{"formula": "CsPbI2Br", "sg": "Pnma, orthorhombic", "xc": "vdW-DF2", "V/N [Å3/atom]": 49.1, "expt.": "CsPbI2Br (P21/m): volume 48.16 Å³/atom (295 K, diffraction)"}
{"formula": "K3Ce3InS8", "sg": "R-3m, rhombohedral", "xc": "DFT-HSE06", "calculated smallest direct gap [eV]": 1.29}
{"formula": "amorphous La0.81Al0.19O1.5", "xc": "r2SCAN+rVV10", "remark": "a learned potential made the glass", "electronic contribution to the dielectric constant": 4.04, "static permittivity ε_s": 23.1}
{"formula": "Sc2WO6", "sg": "P42/mnm, tetragonal", "case": "V_Sc defect", "xc": "DFT-HSE06", "triple donor level (+2/+3) below E_c [eV]": 3.46, "double donor level (+1/+2) below E_c [eV]": 2.88}
{"formula": "lithium aluminum ditelluride (LiAlTe2)", "sg": "I-42d, tetragonal", "case": "(101) slab", "xc": "DFT-r2SCAN", "E_surf [J/m²]": 0.40}
{"formula": "B4N3P", "sg": "Amm2", "xc": "DFT-HSE06", "remark": "doubtful: it includes the strain energy of another functional's geometry", "enthalpy of formation [eV atom⁻¹]": -0.60}
{"formula": "ScCo4Sn2Ge4", "sg": "I-42m, tetragonal", "xc": "DFT-r2SCAN", "average Bader volume of Sc [Å3]": 12.1, "average Bader volume of Co [Å3]": 13.0, "average Bader volume of Sn [Å3]": 19.9, "average Bader volume of Ge [Å3]": 17.7}
{"formula": "Ti2Pd2InGa", "sg": "P-6m2, hexagonal", "xc": "DFT-r2SCAN", "enthalpy of formation [eV atom⁻¹]": -0.56}
{"formula": "TlCdBr2F", "sg": "P21/m, monoclinic", "xc": "r2SCAN+rVV10 shifted to the HSE06 gap", "refractive index in the long-wavelength limit": 1.98, "optical dielectric constant": 3.93, "n(589 nm)": 2.04, "long-wavelength refractive-index anisotropy": 0.050, "optical anisotropy Δn (589 nm)": 0.055, "reciprocal dispersive power": 22}
{"formula": "K5Te3", "sg": "I4/m, tetragonal", "xc": "DFT-HSE06", "calculated smallest direct gap [eV]": 0.96, "calculated E_g^SOC [eV]": 0.77, "calculated minimum vertical band gap in the presence of SOC [eV]": 0.89}
{"formula": "Sr3Au2", "sg": "R-3, rhombohedral", "case": "(11-26) slab, outermost layer Sr2Au, subsurface Sr", "xc": "DFT-r2SCAN", "E_surf [J/m²]": 0.54}
{"formula": "Cu3Ni3Se8", "sg": "R-3m, rhombohedral", "xc": "DFT-r2SCAN", "mean combined spin moment of each Ni atom and the polarization it induces [Bohr magnetons]": 0.56}
{"formula": "Sr2Ca2AsBiO", "sg": "I4mm, tetragonal", "case": "under biaxial strain of +1.5% in the (110) plane", "xc": "DFT-r2SCAN", "lattice parameter a [Å]": 4.748, "cell length c [Å]": 17.10, "crystal density [g/cm^3]": 4.784, "nearest-neighbor distance averaged over all atoms [Å]": 2.786, "min. Sr–1NN distance [Å]": 2.543, "distance from strontium to the furthest atom in its first coordination sphere [Å]": 3.477}
{"formula": "Mn7SiO12", "sg": "I41/acd, tetragonal", "xc": "r2SCAN+U", "V/N [Å3/atom]": 10.5, "expt.": "volume 10.38 Å³/atom (diffraction)"}
{"formula": "amorphous Ge34Te66", "xc": "r2SCAN with HSE06's shift", "remark": "a learned potential made the glass", "n at 1550 nm": 4.661}
{"formula": "Ru2Co3Si10", "sg": "R-3m, rhombohedral", "case": "pressurized to 10 GPa", "xc": "LAK", "average DOS within approximately ±0.4 eV of the Fermi level [states/eV per atom]": 0.342}
{"formula": "W4Cr9", "sg": "R-3m, rhombohedral", "xc": "SG4", "average DOS within approximately ±0.4 eV of the Fermi level [states/eV per atom]": 1.126}
{"formula": "NiSn2", "sg": "Fm-3m, cubic", "xc": "MACE-MPA-0 (machine-learned potential)", "V/N [Å3/atom]": 21.0}
{"formula": "CuGaSeS", "sg": "I212121", "xc": "r2SCAN shifted to the HSE06 gap", "calculated absorption threshold measured from the band-gap energy [eV]": 0.09, "energy at which direct absorption first reaches 10 per micrometre [eV]": 2.90, "direct absorption coefficient at 589 nm [per μm]": 3.7, "ideal PCE at 0.5 μm absorber thickness (direct transitions only) [%]": 25.1}
{"formula": "Li2CuRhO4", "sg": "P2/m, monoclinic", "case": "Au_Cu defect, on 1 of 4 sublattice sites", "xc": "DFT (LDA)", "remark": "doubtful: it includes the strain energy of another functional's geometry", "substitutional energy [eV]": 1.79}
{"formula": "tetragonal rutile stannic oxide", "case": "N_O-Ga_Sn", "xc": "DFT-HSE06", "remark": "Ga_Sn–N_O(+3) has rearranged away from the named sites; N_O(+4) may not be converged; the host may rearrange around N_O(+4)", "E_bind (> 0 is attractive) for Ga_Sn⁻¹ + N_O⁺⁴ -> (Ga_Sn-N_O)⁺³ [eV]": 3.89}
{"formula": "Ba3Ag2Au3", "sg": "Cmcm, orthorhombic", "xc": "r2SCAN+rVV10", "enthalpy of formation [eV atom⁻¹]": -0.58}
{"formula": "beryllium diphosphide (BeP2)", "sg": "C2/c, monoclinic", "xc": "r2SCAN + spin-orbit coupling", "remark": "The undoped crystal's own electrons and holes change the coefficient by 10 μV/K or more up to 10¹⁸ per cm³ at 900 K, and the second set's often at heavier doping and lower temperature too. Those values hang on the gap, and on giving electrons and holes the same relaxation time. r2SCAN usually makes a gap too narrow. HSE06 gives these bands a gap of 1.53 eV", "intrinsic conductivity normalised by the scattering time τ along the axis of highest σ at 600 K [×10¹⁸ per Ω m s]": 0.00041, "intrinsic conductivity normalised by the scattering time τ along the axis of highest σ at 900 K [×10¹⁸ per Ω m s]": 0.023, "electrical conductivity divided by relaxation time (undoped, second-best conducting axis, 600 K) [×10¹⁸ per Ω m s]": 0.00041, "electrical conductivity divided by relaxation time (undoped, second-best conducting axis, 900 K) [×10¹⁸ per Ω m s]": 0.023, "undoped conductivity-to-relaxation-time ratio in the third most conductive principal direction at 600 K [×10¹⁸ per Ω m s]": 0.00039, "undoped conductivity-to-relaxation-time ratio in the third most conductive principal direction at 900 K [×10¹⁸ per Ω m s]": 0.021}
{"formula": "YbPt3", "sg": "Pm-3m, cubic", "case": "(111) slab, slab thickness = 4.7 Å", "xc": "DFT-HSE06", "remark": "doubtful", "average DOS within approximately ±0.2 eV of the Fermi level [states/eV per atom]": 0.731}
{"formula": "LaPdCuAl2", "sg": "P4/nmm, tetragonal", "xc": "DFT-r2SCAN", "principal component of the electric field gradient at the lanthanum site [×10²¹ V/m²]": 3.42, "La-site field-gradient asymmetry parameter": 0.00, "absolute value of eQV_zz/h at the lanthanum nucleus [MHz]": 17.0, "highest-frequency La NQR line [MHz]": 3.65, "principal component of the electric field gradient at the palladium site [×10²¹ V/m²]": 0.88, "Pd-site field-gradient asymmetry parameter": 0.00}
{"formula": "Ba2MgHfS5", "sg": "Cmc21, orthorhombic", "xc": "r2SCAN+rVV10 and r2SCAN", "remark": "signs depend on the cell's orientation", "e15 component of the piezoelectric stress tensor [C/m2]": 0.16, "e24 component of the piezoelectric stress tensor [C/m2]": 0.05, "e31 component of the piezoelectric stress tensor [C/m2]": -0.09, "e32 component of the piezoelectric stress tensor [C/m2]": 0.19, "e33 component of the piezoelectric stress tensor [C/m2]": 0.55}
{"formula": "Nd3CuSiS7", "sg": "P63, hexagonal", "xc": "DFT-HSE06", "remark": "4f levels left out", "calculated energy gap [eV]": 2.53}
{"formula": "NiMn2Fe3(PO4)6", "sg": "P1, triclinic", "xc": "DFT-HSE06", "calculated energy gap [eV]": 1.36}
{"formula": "Ba2Pd6GaP", "sg": "R-3m", "xc": "DFT-r2SCAN", "absolute value of eQV_zz/h at the gallium nucleus [MHz]": 66.0, "highest-frequency Ga NQR line [MHz]": 33.0, "principal component of the electric field gradient at the phosphorus site [×10²¹ V/m²]": 1.69, "P-site field-gradient asymmetry parameter": 0.00}
{"formula": "1T-TiSe2", "sg": "P-3m1", "case": "gap: HSE06, wavelength: 365, period: 100, width: 30, height: 150", "xc": "PBEsol, with independent particles", "real part of the film's complex refractive index at 365 nm": 3.10, "imaginary refractive index k of the film at 365 nm": 1.86}
{"formula": "FrMg4Sb3", "sg": "P4/mmm", "xc": "r2SCAN+rVV10", "electron DOS mass m_de [mₑ]": 0.33, "conduction-band effective DOS at room temperature [cm⁻³]": 4.8e+18, "energy distance from the lowest conduction band to the next [eV]": 0.80, "effective mass (holes) [mₑ]": 1.1, "density of states effective mass of holes [mₑ]": 2.3, "valence band effective density of states N_v at room temperature [cm⁻³]": 8.9e+19}
{"formula": "antiperovskite La3InN", "xc": "r2SCAN+rVV10", "second-order elastic constant C11 [GPa]": 139, "second-order elastic constant C12 [GPa]": 37.9, "second-order elastic constant C44 [GPa]": 44.3}